r²SCAN run on hcp Li finished: intrinsic resistivity at 300 K = 9.1 μΩ cm; vs expt.: Li (Im-3m): resistivity 9.28 μΩ cm (polycrystal, 293 K, handbook value)
PBEsol run on Hf2Ge (I4/mcm), +2.4% biaxial strain in the (001) plane, other dimensions held (remark: doubtful) finished: intrinsic resistivity at 300 K = 30.0 μΩ cm; vs expt.: unstrained Hf2Ge (I4/mcm): resistivity 40 μΩ cm (polycrystal, 293 K, four-probe)
PBEsol run on LiLaPbSi (Cmcm) finished: intrinsic resistivity at 300 K = 25.0 μΩ cm
PBEsol run on V2C (P-3m1) finished: intrinsic resistivity at 300 K = 28.1 μΩ cm
r²SCAN run on TiP-type ZrAs (P63/mmc) finished: intrinsic resistivity at 300 K = 37.0 μΩ cm; vs expt.: resistivity 393 μΩ cm (powder, 300 K, four-lead)
PBEsol run on Ti2Ge2SbTe (P4mm) finished: intrinsic resistivity at 300 K = 30.4 μΩ cm
PBEsol run on Ti (P6/mmm), +1% uniaxial strain along [1-100], other dimensions held finished: intrinsic resistivity at 300 K = 53.9 μΩ cm; vs expt.: unstrained Ti (P63/mmc): resistivity 39 μΩ cm (polycrystal, 273 K, handbook value)
PBEsol run on L12 Ag3Au (Pm-3m), on the lattice of Ag3In finished: intrinsic resistivity at 300 K = 3.0 μΩ cm
PBEsol run on HfTaC2 (P-3m1) finished: intrinsic resistivity at 300 K = 33.1 μΩ cm
PBEsol run on WTa3 (P4/mmm) finished: intrinsic resistivity at 300 K = 10.2 μΩ cm
r²SCAN run on ZrNiSi3 (Cmmm) finished: intrinsic resistivity at 300 K = 35.5 μΩ cm
r²SCAN run on CaIr2Si2 (I4/mmm) finished: intrinsic resistivity at 300 K = 11.3 μΩ cm